First-principles data

rubidium lithium yttrium chloride (Rb2LiYCl6) (Fm-3m, no. 225) by DD-RSH-CAM => computed bandgap 8.47 eV
SrMo0.25Fe0.75O3 (P4/mmm, no. 123), randomly substituted solid solution by HSE06 => computed bandgap 1.13 eV
In5Sb3S3 (Pmm2, no. 25) by vdW-DF-cx => computed bandgap 0.00 eV
wurtz-stannite Cu2MgSiS4 by r²SCAN+rVV10 => computed bandgap 2.23 eV [observed: optical gap 3.2 eV (at an unstated temperature, by diffuse reflectance)]
MnPb4 intermetallic (Fmmm, no. 69), -2% (001) biaxial strain by GGA-PBEsol (remark: not the ground state) => computed bandgap 0.00 eV
HfSi4C5 (Cm, no. 8), at the lattice parameters of GeSi4C5 by HSE06 => computed bandgap 0.00 eV
Hf3Cu5 (P4/mmm) by GGA-PBEsol => computed bandgap 0.00 eV
nickel copper oxide (Ni3CuO) (Pm-3m, no. 221) by LDA => computed bandgap 0.00 eV
vanadium technetium oxide (VTc2O9) (Cmc2_1, no. 36) by HSE06 => computed bandgap 2.16 eV
rubidium chromium plutonium selenide (Rb3CrPu2Se6) (C2/m, no. 12) by HSE06 => computed bandgap 1.27 eV
KCdB3O6 (C2/c, no. 15) by HSE06 => computed bandgap 5.57 eV
calcium magnesium selenide (CaMg5Se6) (C2/m, no. 12), (010) surface, thickness t = 5.9 Å by HISS+SOC => computed bandgap 1.01 eV
K3Ta2AsSe11 (Cc), on the r2SCAN+rVV10 structure by an optimally tuned hybrid with spin-orbit coupling => computed bandgap 2.26 eV
TiTaO4 (I41md) by GW (G0W0 from HSE06) => computed bandgap 2.42 eV
K5H4Cl (R-3m, no. 166) by HSE06 => computed bandgap 4.68 eV
InAl2PAs2 (Imm2, no. 44) by HSE06 => computed bandgap 2.21 eV